## Y$_{6}$In$_{2}$GaP$_{3}$ (C2/m), +1% biaxial strain in the (010) plane, other dimensions held
r2SCAN results
remark: without LO-TO splitting
ω$_{max}$(Γ): 302 cm-1

## InGe2SbSe5 (P3m1)
r²SCAN+rVV10 results
remark: without LO-TO splitting
ω$_{max}$(Γ): 233 cm-1

## Ba2AuSi (R3m)
PET-MAD-S 1.6 (machine-learned potential) results
remark: without LO-TO splitting
ω$_{max}$(Γ): 216 cm-1

## Be$_{4}$Se$_{3}$O (P-43m), +1% uniaxial strain along [110]
N12 results
remark: without LO-TO splitting
ω$_{max}$(Γ): 668 cm-1

## ordered Ge$_{0.5}$Si$_{0.5}$O$_{2}$ (I-4)
r2SCAN results
remark: without LO-TO splitting
ω$_{max}$(Γ): 1030 cm-1

## ferroelectric lithium metaniobate (R3c), +3.6% shear strain between [0001] and [1-100]
PBEsol results
remark: without LO-TO splitting
ω$_{max}$(Γ): 877 cm-1
observed: unstrained LiNbO3 (R-3): highest zone-centre phonon 738 cm⁻¹ (powder, Raman scattering)

## Mg3Cd5S5Te3 (P3m1)
PET-OMat-S (machine-learned potential) results
remark: without LO-TO splitting
ω$_{max}$(Γ): 354 cm-1

## Cd2SnSiAs4 (I-4)
r2SCAN results
remark: without LO-TO splitting
ω$_{max}$(Γ): 371 cm-1

## CaCo$_{3}$V$_{4}$O$_{12}$ (P1)
r²SCAN+U results
remark: without LO-TO splitting
ω$_{max}$(Γ): 732 cm-1

## ErAgW$_{2}$O$_{8}$ (C2/m)
r2SCAN results
remark: without LO-TO splitting
ω$_{max}$(Γ): 940 cm-1

## Co$_{7}$In (Fm-3m)
HSE06 results
remark: doubtful: the cell isn't fully relaxed; without LO-TO splitting
ω$_{max}$(Γ): 312 cm-1

## Cu$_{2}$CdSiSe$_{4}$ (I-42m)
HSE06 results
remark: without LO-TO splitting
ω$_{max}$(Γ): 423 cm-1

## orthorhombic perovskite lanthanum gallium oxide
r2SCAN results
remark: without LO-TO splitting
ω$_{max}$(Γ): 708 cm-1

## HfSi5C6 (R3), -1.5% biaxial strain in the (0001) plane
r2SCAN results
remark: without LO-TO splitting
ω$_{max}$(Γ): 913 cm-1

## CaAg2Se2 (P-3m1)
LDA results
remark: without LO-TO splitting
ω$_{max}$(Γ): 196 cm-1

## CuAg3 (Pm-3m)
LDA results
remark: without LO-TO splitting
ω$_{max}$(Γ): 202 cm-1

## In$_{4}$LaCd (P4/mmm)
PBEsol results
remark: without LO-TO splitting
ω$_{max}$(Γ): 126 cm-1

## HfTaNbIr (F-43m)
r2SCAN results
remark: without LO-TO splitting
ω$_{max}$(Γ): 208 cm-1

## BaY$_{2}$O$_{2}$ (I4/mmm)
HISS results
remark: without LO-TO splitting
ω$_{max}$(Γ): 512 cm-1

## ordered In$_{0.2}$Ga$_{0.8}$P$_{0.4}$As$_{0.6}$ (Imm2)
PET-MAD-S 1.6 (machine-learned potential) results
remark: without LO-TO splitting
ω$_{max}$(Γ): 354 cm-1

## L10 VIr (P4/mmm)
AM05 results
remark: without LO-TO splitting
ω$_{max}$(Γ): 251 cm-1

## HfMnIr (Imma)
PET-OMat-S (machine-learned potential) results
remark: without LO-TO splitting
ω$_{max}$(Γ): 320 cm-1

## GeRuS (Pmn2$_{1}$)
r2SCAN results
remark: without LO-TO splitting
ω$_{max}$(Γ): 413 cm-1

## CuY (Pm-3m)
PBEsol results
remark: without LO-TO splitting
ω$_{max}$(Γ): 147 cm-1